Simulation summary

Y2C [R-3m], -2% biaxial strain in the (0001) plane; PBEsol; density of states N(E) averaged over approximately E_F ± 0.2 eV 0.857 states/eV per atom; average v_F 2.415 10⁵ m/s; free-carrier plasma energy averaged over all directions 2.817 eV; intraband plasma frequency ω_p (E ∥ ab) 3.152 eV; unscreened plasma frequency along c 1.982 eV; ρ × λ (directional average) 16.69 10⁻¹⁶ Ω m²
TaW2Mo [F-43m, #216]; PBE+SOC; density of states N(E) averaged over approximately E_F ± 0.2 eV 0.426 states/eV per atom; average v_F 6.965 10⁵ m/s
Ti2CGe MAX phase, -0.75% [0001] uniaxial strain; RPBE; density of states N(E) averaged over approximately E_F ± 0.2 eV 0.423 states/eV per atom; E_strain 0.596 meV per atom; axial stress under uniaxial loading (tensile positive) -1.760 GPa
HfNbN [P4/nmm, #129]; PBE; density of states N(E) averaged over approximately E_F ± 0.2 eV 0.520 states/eV per atom
HfMoN [P3m1]; r2SCAN; density of states N(E) averaged over approximately E_F ± 0.2 eV 0.311 states/eV per atom; average v_F 5.803 10⁵ m/s; modulus of rigidity (Hill average) 127.5 GPa; polycrystalline Young's modulus (Hill) 324.2 GPa; elastic constant C11 433.6 GPa; elastic constant C12 110.6 GPa
Sc2BC2 [I4/mmm, #139]; rSCAN; density of states N(E) averaged over approximately E_F ± 0.2 eV 0.351 states/eV per atom
face-centered cubic elemental lithium; r2SCAN; density of states N(E) averaged over approximately E_F ± 0.2 eV 0.457 states/eV per atom; average v_F 8.804 10⁵ m/s; free-carrier plasma energy averaged over all directions 6.902 eV; ρ × λ (directional average) 9.593 10⁻¹⁶ Ω m² [lab value: Li (Im-3m): plasma energy 6.4 eV (Drude fit to optical data)]
Pt2Al3 [P-3m1, #164], biaxial ε_∥ = +1.5%, (0001) plane; PBEsol; density of states N(E) averaged over approximately E_F ± 0.2 eV 0.180 states/eV per atom; free-carrier plasma energy averaged over all directions 5.458 eV; intraband plasma frequency ω_p (E ∥ ab) 5.934 eV; ρ × λ (directional average) 16.68 10⁻¹⁶ Ω m²; in-plane ρλ product 14.10 10⁻¹⁶ Ω m²; (ρλ)_c 26.32 10⁻¹⁶ Ω m²
PtNiSi4 [R-3m, #166], cell parameters taken from CoNiSi4; r2SCAN; density of states N(E) averaged over approximately E_F ± 0.2 eV 0.264 states/eV per atom
A15 Nb3Ir; SCAN; density of states N(E) averaged over approximately E_F ± 0.2 eV 0.556 states/eV per atom
vanadium(III) nitride [P-62m, #189], cell parameters taken from TaN; PBEsol (remark: doubtful); density of states N(E) averaged over approximately E_F ± 0.2 eV 0.414 states/eV per atom
Hf2Ge [I4/mcm, #140], biaxial ε_∥ = -2.4%, (001) plane; BLYP (remark: doubtful: the k-mesh, or the interpolation on it, may be too coarse); density of states N(E) averaged over approximately E_F ± 0.2 eV 0.502 states/eV per atom
trinickel silicide [Pm-3m, #221]; revPBE (remark: doubtful); density of states N(E) averaged over approximately E_F ± 0.2 eV 0.464 states/eV per atom
TiNbMoAl5 [P4/mmm]; revPBE+SOC; density of states N(E) averaged over approximately E_F ± 0.2 eV 0.570 states/eV per atom
WAs [I41md]; WC; density of states N(E) averaged over approximately E_F ± 0.2 eV 0.635 states/eV per atom; average v_F 4.084 10⁵ m/s
TiAu4 [I4/m, #87], (110) face, film 13.7 angstroms in thickness; r²SCAN+rVV10; density of states N(E) averaged over approximately E_F ± 0.2 eV 0.499 states/eV per atom